Calculated properties

DFT (PBEsol) run on CaV2O6 [C2/m], -4.5% biaxial strain in the (001) plane, other dimensions held (remark: without LO-TO splitting) finished: highest zone-center phonon = 999 cm⁻¹; vs expt.: unstrained CaV2O6 (C2/m): highest zone-centre phonon = 958 cm⁻¹ (powder, Raman spectroscopy)
r2SCAN meta-GGA run on NiCu8Au2 [C2/m] finished: shear modulus = 44.5 GPa, Young's modulus = 122 GPa, Poisson ratio = 0.38, density = 11.6 g/cm³, hydrostatic bulk modulus = 164 GPa, universal anisotropy index = 1.8
mTASK run on Cs₂Li₄Br₅Cl [#121], P = 1.5 GPa finished: calculated band gap = 7.9 eV
r²SCAN+SOC run on Y-Hg compound YHg₃ [#194], (101̄0) facet, film thickness 11.3 Å finished: calculated band gap = 0.0 eV; vs expt.: bulk YHg3 (P63/mmc): band gap = 0 eV (a metal, no gap)
r2SCAN meta-GGA run on La-Rh-Al compound La₄RhAl [#216] finished: magnetic moment = 0.1 μB per atom
r2SCAN meta-GGA run on Ni-Ir-Pt compound Ni₄IrPt₄ [#139] finished: interband ε2 (3 eV) = 12, interband ε2 (5 eV) = 5.4
r2SCAN meta-GGA run on ScGa3Al3N7 [Cm], -4.5% uniaxial strain along [010] finished: electron effective mass = 0.31 electron masses
r²SCAN+rVV10 run on WMo₃S₂Te₆ [#44], neutral missing tellurium atom (next to 3 Mo), 24-atom supercell, referenced to the pure elements finished: formation energy = 2.9 eV
r²SCAN+rVV10 run on Zr₅Si₃(101̄1)/SnS(100) interface finished: shortest distance across = 2.49 Å, interface dipole = -0.552 eV
HSE06 + SOC run on CdZn₄Te₄Se [#44] finished: undoped conductivity over relaxation time (900 K) = 5.4e-05 ×10¹⁸ per Ω m s
r²SCAN+rVV10 run on melt-quenched amorphous Ge₅Si₁₅Se₈₀ (at.%) (remark: a learned potential made the glass) finished: density = 3.79 g/cm³
r2SCAN meta-GGA run on Y-Zn-Al compound Y₂Zn₃Al [#69] finished: field gradient Vzz (Al) = 2.19 ×10²¹ V/m², field gradient's asymmetry (Al) = 0.05, quadrupole coupling size (Al) = 7.77 MHz, highest NQR line (Al) = 2.33 MHz
r²SCAN+U, with HSE06's ε∞ run on orthorhombic CrVO₄ [#63] finished: highest vibration at Γ, with the longitudinal shift = 1017 cm⁻¹, static birefringence = 0.294
r2SCAN meta-GGA run on Ti-V-Ir compound TiV₂Ir [#40] finished: formation energy = -0.6 eV per atom
r2SCAN meta-GGA run on HoFeSi [P4/nmm] finished: permittivity at 633 nm (ε1) = 1.3, permittivity at 633 nm (ε2) = 14
SCAN+rVV10 run on CaRu₂Zn₂B (calcium ruthenium zinc boride) [#123], neutral missing ruthenium atom, supercell of 24 atoms finished: density of states within about 0.4 eV of the Fermi level = 0.577 states/eV per atom
r²SCAN+U run on Ba₂CoNpO₆ (barium cobalt neptunium oxide) [#225] finished: energy above hull = 0.0 meV/atom, density = 7.61 g/cm³, formation energy with spin-orbit coupling = -2.996 eV/atom
r2SCAN meta-GGA run on Ti6InAl [P-6m2] finished: field gradient Vzz (In) = 2.31 ×10²¹ V/m², field gradient's asymmetry (In) = 0.00, quadrupole coupling size (In) = 43.2 MHz, highest NQR line (In) = 7.20 MHz, field gradient Vzz (Al) = 0.11 ×10²¹ V/m², field gradient's asymmetry (Al) = 0.00
PBEsol+D3(BJ)-ATM run on Al2Se5 [I4/m], +0.5% biaxial strain in the (001) plane finished: static dielectric constant = 20
HISS run on ZnGaAlS3O [P1] finished: bulk modulus = 67 GPa
r²SCAN+rVV10 run on TaN(112̄0) (P6̄2m)/V(100) interface finished: shortest distance across = 2.02 Å
r2SCAN meta-GGA run on YHf [P-6m2] finished: reflectance (450 nm) = 57 %, reflectance (550 nm) = 59 %, reflectance (633 nm) = 53 %, reflectance (650 nm) = 53 %
r2SCAN meta-GGA run on SrBiO₂F [#11] finished: bulk modulus = 43 GPa
r²SCAN with HSE06 band edges run on rhombohedral LaOF [#166], missing fluorine atom finished: unpaired electrons (charge +1) = 0.00, unpaired electrons (charge 0) = 1, unpaired electrons (charge -1) = 0.00
PET-OMat-S (machine-learned potential) run on Fe-Pt-Zn compound FePt₄Zn [#123] finished: lowest optical phonon at the zone centre (negative if imaginary) = 53.96 cm⁻¹
r2SCAN meta-GGA run on Lu2WO6 [C2/c] finished: hole mass (along c) = 0.87 m_e
r²SCAN + SOC run on BiSe₂ (bismuth selenide) [#12] (remark: The undoped crystal's own electrons and holes change the coefficient by 10 μV/K or more up to 10¹⁸ per cm³ at 600 K and up to 10¹⁹ at 900 K, and the second set's often at heavier doping and lower temperature too. Those values hang on the gap, and on giving electrons and holes the same relaxation time. r2SCAN usually makes a gap too narrow. HSE06 gives these bands a gap of 0.99 eV) finished: undoped Seebeck coefficient (600 K) = -216 μV/K, undoped Seebeck coefficient (900 K) = -129 μV/K
r2SCAN meta-GGA run on Ca-Ga-Sn compound Ca₈Ga₂Sn [#12] finished: shear modulus = 16.8 GPa, Young's modulus = 41.7 GPa, Poisson ratio = 0.25, density = 2.77 g/cm³, hydrostatic bulk modulus = 26.2 GPa, universal anisotropy index = 1.5
DFT (PBEsol) run on Ba-Mg-Ag-Ga compound BaMg₂Ag₂Ga₂ [#166], (112̄0) facet, film thickness 11.3 Å finished: work function = 3.7 eV
r2SCAN meta-GGA run on Li₄TaNb₃O₁₂ (lithium tantalum niobium oxide) [#146] (remark: signs depend on the cell's orientation) finished: ions' part of the Pockels coefficient (r33) = 22.9 pm/V, ions' part of the Pockels coefficient (r51) = 15.1 pm/V, ions' part of the Pockels coefficient (r13) = 8.13 pm/V, ions' part of the Pockels coefficient (r22) = -4.71 pm/V, ions' part of the Pockels coefficient (r11) = 0.21 pm/V, ions' part of the Pockels coefficient (r41) = 0.00 pm/V
HSE06 with spin-orbit coupling run on beta-Ga2O3 [C2/m] finished: spin splitting at the conduction edge in HSE06 = 0.000 meV, band gap with spin-orbit coupling in HSE06 = 4.34 eV, spin splitting at the valence edge in HSE06 = 0.000 meV, linear coefficient of the valence edge's spin splitting in HSE06 = 0.00 eV Å, linear coefficient of the conduction edge's spin splitting in HSE06 = 0.00 eV Å, excess of the least direct gap over the band gap with spin-orbit coupling in HSE06 = 0.02 eV; vs expt.: band gap = 4.9 eV (direct)
r2SCAN meta-GGA run on CdHgZn₅Te₇ (cadmium mercury zinc telluride) [#160] finished: formation energy = -0.5 eV per atom